Calculations on a native oxygen interstitial (Oᵢ) in BaMgO₂ in #129 (growth conditions giving the lowest defect formation energy) with r2SCAN with HSE06 band edges (remark: further charges may be stable) yield a midgap formation energy of 1.45 eV.
With r2SCAN, we obtain for Ba₃Au₄Ge₄ in #71 a 5p orbital population per Ba atom (occupied states) of 6.0, a Ba 5p-band center vs. E_F (occupied states) of -13.54 eV, a 5d orbital population per Au atom (occupied states) of 9.7, an Au 5d-band center vs. E_F (occupied states) of -4.74 eV, a 4s orbital population per Ge atom (occupied states) of 1.7 and a Ge 4s-band center vs. E_F (occupied states) of -8.32 eV.
Calculations on Au₃TaTe₄ in #215 (temperature: 900, bands: hse06, carriers: electrons, doping: 19) with AMSET without the carriers' screening of phonons (r2SCAN's bands fitted to HSE06's, with spin-orbit coupling) yield an n-type Seebeck coefficient S (10¹⁹ cm⁻³, 900 K, AMSET) of -631 μV/K, a peak n-type thermoelectric power factor S²σ at 900 K from AMSET of 18.8 μW/(cm K²), a peak n-type thermoelectric power factor S²σ at 900 K along the most favorable axis, from AMSET of 18.8 μW/(cm K²), a best-to-worst-axis S²σ ratio at 900 K from AMSET, at the electron concentration that maximizes the best-axis S²σ of 1.0 and a maximum figure of merit zT under electron doping at 900 K using an assumed lattice thermal conductivity of 1.24.
Calculations on InSiSe3 in P-31m with HSE06 yield a theoretical band gap of 1.54 eV.
Calculations on cubic Au (110) on orthorhombic Cu₂MgSiSe₄ (110), fit 3 with r2SCAN+rVV10 yield a shortest film–substrate distance of 2.50 Å and an interface dipole of 0.306 eV.
Calculations on BaLa₂ZnO₅ in #140 with r2SCAN yield an E_hull of 0.0 meV atom⁻¹, an E_coh per atom of 5.91 eV/atom and a D_calc of 6.74 g/cm³.
With DD-PBE0, we obtain for FrRb₂TaO₄ in #121 a theoretical band gap of 6.59 eV.
With r2SCAN, we obtain for Cd₃Be₂Te₅ in #44 a B_0 of 47 GPa.
Calculations on SrO2 in C2/c with r2SCAN yield a Frohlich constant for electrons of 4.06, a polaron binding energy for electrons of 201 meV, a hole polaron coupling constant (Froehlich alpha) of 6.73 and an effective longitudinal optical phonon frequency of 46 meV.
With SevenNet-l3i5 (machine-learned potential), we obtain for CaRhNiGe₂ in #119 (remark: without LO-TO splitting) a highest Γ-point phonon frequency of 246 1/cm.
Calculations on wurtzite cadmium telluride in #186 (-0.5% uniaxial deformation along [0001]) with optB88-vdW yield a theoretical band gap of 0.49 eV. Experiment gives CdTe (P63mc) a band gap of 1.47 eV (film, UV-Vis absorption).
Calculations on Sn2TeS in Pmc21 with r2SCAN+rVV10 yield an average volume per atom of 28.9 Å^3/atom.
Calculations on the (010) surface of TaRuSi in #62 (7.7-Å-thick slab) with optB88-vdW yield a work function φ of 4.56 eV.
With HSE06, we obtain for Ru4CoIr7 in C2 a theoretical band gap of 0.00 eV.
Calculations on Mn₂Ru₄GaGe in #166 with r2SCAN yield an interband imaginary permittivity ε″ at 0.5 eV of 26, an interband imaginary permittivity ε″ at 0.75 eV of 28, an interband imaginary permittivity ε″ at 1 eV of 36, an interband imaginary permittivity ε″ at 1.25 eV of 33, an interband imaginary permittivity ε″ at 1.5 eV of 29 and an interband imaginary permittivity ε″ at 2 eV of 26.
Calculations on TaCo₃ in #194 with HSE06 yield an average DOS within approximately ±0.2 eV of the Fermi level of 0.521 states/eV per atom.